With DFT (LDA), we obtain for HfTiW2C3 (Cm) a density of states within about 0.2 eV of the Fermi energy of 0.374 states/eV per atom.
Calculations on CsBeF3 (Pnma) with r2SCAN shifted to the HSE06 gap yield a direct absorption edge (α = 1 μm⁻¹) of 9.25 eV, a calculated optical absorption onset relative to E_g of 0.33 eV, a direct absorption edge (α = 10 μm⁻¹) of 10.16 eV, an absorption coefficient at 589 nm from direct transitions of 0.00 per μm and a photovoltaic efficiency limit of a 0.5 μm film from direct optical transitions of 0.0 %.
Calculations on ordered GeTe0.25Se0.75(100) surface (Pmn21) (Ge2Se2-terminated, with Ge2TeSe beneath, from the bulk band edges) with r2SCAN+rVV10 yield a CBM depth below vacuum of 3.87 eV.
With r2SCAN with HSE06 band edges, we obtain for Al on Ge's site in Ge3SiO8 (P3221) (site 3a at 0.27 0 2/3) (remark: further charges may be stable) a zero-phonon line (ZPL) for electron capture at q = 0 of 3.56 eV, a relaxation energy E_rel (electron capture, initial charge 0) of 1.33 eV, a ⟨ħω⟩ (e⁻ capture, initial q = 0) of 83 meV, a lower-bound Huang-Rhys factor for capture of an electron by the defect with charge 0 of 16.0, a classical electron capture barrier ΔE_b (initial charge 0) of 0.94 eV and a PL peak position for radiative electron capture by the 0 charge state of 2.23 eV.
Calculations on Fe2Al3(001) surface (I4/mmm) with RPBE (remark: on (001), next to Al, at a higher saddle than the lowest, with the bond at 1.21 Å) yield a DFT-RPBE transition state energy for dissociative chemisorption of N2 of 1.51 eV.
Calculations on holes in the valence band of ordered ZnTe0.5Se0.5 (I-42d) with HSE06 with spin–orbit coupling yield a highest power factor normalised by the relaxation time at room temperature of 6.2 ×10¹⁰ W/(m K² s), a highest power factor normalised by the relaxation time at 600 K of 19 ×10¹⁰ W/(m K² s) and a highest power factor normalised by the relaxation time at 900 K of 36 ×10¹⁰ W/(m K² s).
With DFT-r2SCAN, we obtain for Zn2TaN3 (Cmc21) a r2SCAN band gap without spin-orbit coupling of 2.66 eV. When Zn2TaN3 (alloy, P63mc) is measured, the band gap is 2.4 eV (film, UV-Vis absorption).
With DFT-PBEsol, we obtain for Ti3Sn (Pm-3m) (+0.5% uniaxial strain along [111]) a density of states within about 0.2 eV of the Fermi energy of 1.460 states/eV per atom, an elastic strain energy of 0.307 meV atom⁻¹ and a uniaxial stress (tension positive) of 1.101 GPa.